Calculations on ordered Ta0.5Nb0.5 (Fd-3m, no. 227) with PBEsol yield a lowest Γ-point phonon frequency excluding acoustic modes (imaginary reported as negative) of 145.6 cm⁻¹, an electron-phonon coupling constant λ of 1.078 and an average distance an electron travels between collisions at 300 K of 3.130 nm. Experimentally, NbTa (alloy, Im-3m) has an electron–phonon coupling constant of 0.78 (by McMillan's formula, from measured Tc and Debye temperature). Calculations on VFeF6 (R-3) (-2% biaxial strain in the (0001) plane) with MACE-MPA-0 (machine-learned potential) yield a lowest Γ-point phonon frequency excluding acoustic modes (imaginary reported as negative) of 68.43 cm⁻¹. With PBEsol+D3(BJ), we obtain for tellurium dioxide (Aea2, no. 41) (remark: doubtful: it relaxed to a cell whose proportions differ from the given one's by over 8%) a lowest Γ-point phonon frequency excluding acoustic modes (imaginary reported as negative) of -77.11 cm⁻¹. With EAM (force field), we obtain for AgAl3 (Pmmm, no. 47) (cell parameters taken from NiAl3) (remark: doubtful: it relaxed to a cell whose proportions differ from the given one's by over 8%) a lowest Γ-point phonon frequency excluding acoustic modes (imaginary reported as negative) of 115.3 cm⁻¹. With LDA, we obtain for CdZn2SeTe2 (P2) (+2.4% uniaxial strain along [010]) a lowest Γ-point phonon frequency excluding acoustic modes (imaginary reported as negative) of 18.77 cm⁻¹. With GFN1-xTB (tight binding), we obtain for beta-Sn (I41/amd) (+1% uniaxial strain along [100]) (remark: doubtful) a lowest Γ-point phonon frequency excluding acoustic modes (imaginary reported as negative) of 99.95 cm⁻¹. With r²SCAN, we obtain for Mg2Ru2Y (I4/mmm, no. 139) a lowest Γ-point phonon frequency excluding acoustic modes (imaginary reported as negative) of 99.15 cm⁻¹. Calculations on beta-InSe (P63/mmc) (+2% uniaxial strain along [0001]) with LDA yield a lowest Γ-point phonon frequency excluding acoustic modes (imaginary reported as negative) of 20.07 cm⁻¹. Calculations on Ca6Mg2N (Fm-3m, no. 225) with SOGGA yield a lowest Γ-point phonon frequency excluding acoustic modes (imaginary reported as negative) of 52.07 cm⁻¹. Calculations on lithium nitrate (R-3c, no. 167) with r²SCAN yield a lowest Γ-point phonon frequency excluding acoustic modes (imaginary reported as negative) of 137.9 cm⁻¹. With optPBE-vdW, we obtain for NiPt2Zr (P4/mmm, no. 123) a lowest Γ-point phonon frequency excluding acoustic modes (imaginary reported as negative) of 92.54 cm⁻¹. Calculations on W2Mo (Cmmm) with EAM (force field) yield a lowest Γ-point phonon frequency excluding acoustic modes (imaginary reported as negative) of 117.9 cm⁻¹.